1. Ni₂B (space group P6₃/mmc, #194), fixed Pt₂B cell: PET-OMat-S (machine-learned potential) lowest ω_opt(Γ) (< 0 if imaginary) -50.17 cm⁻¹
2. Na₂SnF₆ (space group P-31m, #162): DFT (r2SCAN) lowest ω_opt(Γ) (< 0 if imaginary) 72.66 cm⁻¹, mean clamped-ion dielectric constant 1.957, isotropically averaged refractive index n(λ → ∞) 1.399, signed birefringence (nε − nω) 0.002
3. α-quartz GeO2 (space group P3121), +6.75% shear strain between [1-100] and [11-20]: DFT (PBEsol) lowest ω_opt(Γ) (< 0 if imaginary) 111.7 cm⁻¹, mean clamped-ion dielectric constant 3.217, isotropically averaged refractive index n(λ → ∞) 1.794; vs observed: unstrained GeO2 (P42/mnm): electronic permittivity = 4.1 (in the basal plane); unstrained GeO2 (quartz, P3121): refractive index = 1.735
4. Y₂PdMn₃Sn₄ (space group P-4m2, #115): DFT (PBEsol) lowest ω_opt(Γ) (< 0 if imaginary) 23.36 cm⁻¹
5. LiBaAs (space group P63/mmc): PET-MAD-S 1.6 (machine-learned potential) lowest ω_opt(Γ) (< 0 if imaginary) 63.66 cm⁻¹, directionally averaged lattice thermal conductivity κL at 300 K 2.626 W/m·K, phonon thermal conductivity κph in the plane normal to c at 300 K 2.560 W/m·K, c-axis lattice thermal conductivity at 300 K 2.757 W/m·K, mean κ_lat of the monoisotopic crystal at T = 300 K 2.652 W/m·K
6. V₃Ni₂ (space group I4/mmm, #139): DFT (r2SCAN) lowest ω_opt(Γ) (< 0 if imaginary) 114.8 cm⁻¹
7. CaRhCoP₂ (space group I-4m2, #119): DFT (r2SCAN) lowest ω_opt(Γ) (< 0 if imaginary) 146.6 cm⁻¹
8. α-WO₃ (space group P4/nmm, #129): DFT (r2SCAN) lowest ω_opt(Γ) (< 0 if imaginary) -172.4 cm⁻¹
9. Hf2GaN (space group P63/mmc), +0.5% uniaxial strain along [1-100]: PET-OMat-S (machine-learned potential) lowest ω_opt(Γ) (< 0 if imaginary) 54.86 cm⁻¹
10. La₂ScGe₂ (space group Immm, #71): PET-OMAD-S (machine-learned potential) lowest ω_opt(Γ) (< 0 if imaginary) 86.76 cm⁻¹
11. HfVS₂Se₂ (space group C2/m, #12): r²SCAN+rVV10 lowest ω_opt(Γ) (< 0 if imaginary) 75.25 cm⁻¹
12. Mn₂FeSi (space group P4/mmm, #123), fixed Mn₂FeZn cell: DFT (PBEsol) lowest ω_opt(Γ) (< 0 if imaginary) 129.7 cm⁻¹
13. GeH₃Cl (space group Cmc2₁, #36), pressure: 1.5 GPa: rev-vdW-DF2 lowest ω_opt(Γ) (< 0 if imaginary) 56.66 cm⁻¹
14. MgSe (space group R3m), +2% uniaxial strain along [1-100]: DFT (r2SCAN) lowest ω_opt(Γ) (< 0 if imaginary) 52.34 cm⁻¹, mean clamped-ion dielectric constant 4.241, isotropically averaged refractive index n(λ → ∞) 2.059; vs observed: unstrained MgSe (phase not stated): refractive index = 2.42 (at 589 nm); unstrained MgSe (rock-salt, Fm-3m): electronic permittivity = 5.95
15. Ba₂ZnSi (space group R3m, #160): hybrid DFT (HSE06) lowest ω_opt(Γ) (< 0 if imaginary) 54.24 cm⁻¹
16. Cu₅Ga (space group Cmmm, #65): DFT (PBEsol) lowest ω_opt(Γ) (< 0 if imaginary) 144.7 cm⁻¹
17. La₃CuSnSe₇ (space group P6₃, #173): DFT (r2SCAN) lowest ω_opt(Γ) (< 0 if imaginary) 38.38 cm⁻¹, mean clamped-ion dielectric constant 7.953, isotropically averaged refractive index n(λ → ∞) 2.820
18. BeZn₂STe₂ (space group P6₃mc, #186), +3% equibiaxial strain in (11-20): hybrid DFT (HSE06) lowest ω_opt(Γ) (< 0 if imaginary) 31.09 cm⁻¹
19. InB₄As₂P₃ (space group R3m, #160): DFT (r2SCAN) lowest ω_opt(Γ) (< 0 if imaginary) 26.84 cm⁻¹
20. Mg3PtGa3Ge2 (space group P-62m): PET-OMAD-S (machine-learned potential) lowest ω_opt(Γ) (< 0 if imaginary) 86.58 cm⁻¹
21. Rb₂SnCl₆ (space group P-3m1, #164): DFT (PBEsol) lowest ω_opt(Γ) (< 0 if imaginary) 27.87 cm⁻¹, mean clamped-ion dielectric constant 2.955, isotropically averaged refractive index n(λ → ∞) 1.719, signed birefringence (nε − nω) -0.076; vs observed: Rb2SnCl6 (Fm-3m): refractive index = 1.658 (at 589 nm)
22. InPO4 (space group F-43m): vdW-DF2 lowest ω_opt(Γ) (< 0 if imaginary) -143.7 cm⁻¹
23. B₄PAsSb₂ (space group Pmm2, #25): PET-MAD-S 1.6 (machine-learned potential) lowest ω_opt(Γ) (< 0 if imaginary) 113.9 cm⁻¹
24. V4InZnC2 (space group P-6m2): MACE-MPA-0 (machine-learned potential) lowest ω_opt(Γ) (< 0 if imaginary) 69.71 cm⁻¹
25. Hf₆PtAl₂ (space group P-62m, #189): hybrid DFT (HSE06) lowest ω_opt(Γ) (< 0 if imaginary) 88.14 cm⁻¹
26. KHBr₂ (space group C2/c, #15), fixed KHI₂ cell: r²SCAN+D3(BJ)-ATM lowest ω_opt(Γ) (< 0 if imaginary) -38.94 cm⁻¹, mean clamped-ion dielectric constant 2.235, isotropically averaged refractive index n(λ → ∞) 1.495
27. AlZn3 (space group R-3m), +3% biaxial strain in the (0001) plane: DFT (PBEsol) lowest ω_opt(Γ) (< 0 if imaginary) 79.65 cm⁻¹
28. Y₃PSb₂ (space group P-3m1, #164): PET-OMAD-S (machine-learned potential) lowest ω_opt(Γ) (< 0 if imaginary) 92.79 cm⁻¹
29. Sr₂HgI₄ (space group R-3m, #166): rVV10 lowest ω_opt(Γ) (< 0 if imaginary) 19.07 cm⁻¹
30. Rb₃CuI₂ (space group Immm, #71), +1.5% equibiaxial strain in (001): MACE-MPA-0 (machine-learned potential) lowest ω_opt(Γ) (< 0 if imaginary) 29.65 cm⁻¹
31. V₂W (space group P-3m1, #164): PET-MAD-S 1.6 (machine-learned potential) lowest ω_opt(Γ) (< 0 if imaginary) 180.5 cm⁻¹
32. Ga2MoWO8F2 (space group P-4m2), -0.8% uniaxial strain along [100]: DFT (PBEsol) lowest ω_opt(Γ) (< 0 if imaginary) -75.99 cm⁻¹